{"formula": "Ca₃IrZn₂", "sg": "Pnma", "xc": "r2SCAN meta-GGA", "atomic volume [Å³/atom]": 25.5}
{"formula": "CsTcF₆", "sg": "R-3m", "case": "(0001) biaxial strain, ε = +1.5%", "xc": "DFT (PBEsol)", "atomic volume [Å³/atom]": 18.5}
{"formula": "CuMg₆ZnO₈", "sg": "P4/mmm", "xc": "r2SCAN meta-GGA", "atomic volume [Å³/atom]": 9.3}
{"formula": "Zn₁₂(NH₂)₁₂ClF₁₁", "sg": "Cm", "xc": "r2SCAN meta-GGA", "atomic volume [Å³/atom]": 12.5}
{"formula": "NbV3Au2", "sg": "Amm2", "xc": "PET-OMat-S (machine-learned potential)", "atomic volume [Å³/atom]": 15.7}
{"formula": "Cs₂BeF₄ (caesium tetrafluoroberyllate)", "sg": "Pnma", "xc": "r2SCAN meta-GGA", "atomic volume [Å³/atom]": 19.1}
{"formula": "Rb2LaNpS4", "sg": "P2/m", "xc": "r2SCAN+rVV10", "atomic volume [Å³/atom]": 29.5}
{"formula": "Ag₂InGaBr₄I₄", "sg": "P1", "xc": "r2SCAN meta-GGA", "atomic volume [Å³/atom]": 38.7}
{"formula": "SrMo₂O₇", "sg": "P2₁/c", "xc": "r2SCAN meta-GGA", "atomic volume [Å³/atom]": 15.8}
{"formula": "LuTh₂GeSi₄", "sg": "Amm2", "xc": "HSE06 hybrid DFT", "atomic volume [Å³/atom]": 21.0}
{"formula": "Mg₄S₂SeTe", "sg": "P3m1", "xc": "r2SCAN meta-GGA", "atomic volume [Å³/atom]": 26.0}
{"formula": "MgNiPt6", "sg": "P4/mmm", "xc": "r2SCAN meta-GGA", "atomic volume [Å³/atom]": 14.7}
{"formula": "CO₂ (carbon dioxide)", "sg": "P4₂/mnm", "case": "at p = 1.5 GPa", "xc": "PET-OMat-S+D3(BJ) (machine-learned potential)", "atomic volume [Å³/atom]": 13.4, "experiment": "CO2 (Pa-3) at ambient pressure: volume 14.82 Å³/atom (150 K, diffraction)"}
{"formula": "Dy2Ge6O2Se7", "sg": "P-3m1", "xc": "r2SCAN+rVV10", "atomic volume [Å³/atom]": 20.5}
{"formula": "AgSe₂", "sg": "Pnnm", "xc": "r2SCAN meta-GGA", "atomic volume [Å³/atom]": 23.5}
{"formula": "RbCaH2F", "sg": "P4/mmm", "xc": "r2SCAN-L", "atomic volume [Å³/atom]": 17.7}
{"formula": "BaPdAuGaSn", "sg": "P4/nmm", "xc": "r2SCAN meta-GGA", "atomic volume [Å³/atom]": 23.9}
{"formula": "Ni₃Al (trinickel aluminide)", "sg": "Pmmn", "xc": "PET-MAD-S 1.6 (machine-learned potential)", "atomic volume [Å³/atom]": 11.0}
{"formula": "GaAl₂P₃", "sg": "Imm2", "xc": "AM05", "atomic volume [Å³/atom]": 20.5}
{"formula": "Cs₂SnCl₆ (cesium hexachlorostannate(IV))", "sg": "P-3m1", "xc": "r2SCAN meta-GGA", "atomic volume [Å³/atom]": 31.5, "experiment": "Cs2SnCl6 (Fm-3m): volume 30.77 Å³/atom (diffraction)"}
{"formula": "AgAu₃", "sg": "I4/mmm", "xc": "r2SCAN meta-GGA", "atomic volume [Å³/atom]": 17.5}
{"formula": "SrGa₂As₂O₇", "sg": "Pnma", "xc": "r2SCAN meta-GGA", "atomic volume [Å³/atom]": 15.9}
{"formula": "ScPdCu₄", "sg": "F-43m", "xc": "HSE06 hybrid DFT", "atomic volume [Å³/atom]": 13.8}
{"formula": "Y₃P₂Se", "sg": "P-3m1", "xc": "r2SCAN meta-GGA", "atomic volume [Å³/atom]": 23.3}
{"formula": "Sn2CdSeTe2", "sg": "C2", "xc": "PET-OMat-S (machine-learned potential)", "atomic volume [Å³/atom]": 29.9}
{"formula": "SiSeH₂", "sg": "Cm", "xc": "optB88-vdW", "atomic volume [Å³/atom]": 20.4}
{"formula": "La₂CuAg₃", "sg": "Pmm2", "xc": "r2SCAN meta-GGA", "atomic volume [Å³/atom]": 23.9}
{"formula": "V₈CrW₃", "sg": "C2/m", "xc": "MACE-MPA-0 (machine-learned potential)", "atomic volume [Å³/atom]": 14.1}
{"formula": "Sr₃Pt₂Ge₂", "sg": "Immm", "xc": "r2SCAN meta-GGA", "atomic volume [Å³/atom]": 26.5}
{"formula": "Bi₄InTe₇", "sg": "P-3m1", "xc": "r2SCAN+rVV10", "atomic volume [Å³/atom]": 34.0}
{"formula": "RbKAu₂SeS", "sg": "Amm2", "xc": "r2SCAN meta-GGA", "atomic volume [Å³/atom]": 30.4}
{"formula": "Mg₈Pt₂Cu", "sg": "C2/m", "xc": "r2SCAN meta-GGA", "atomic volume [Å³/atom]": 18.5}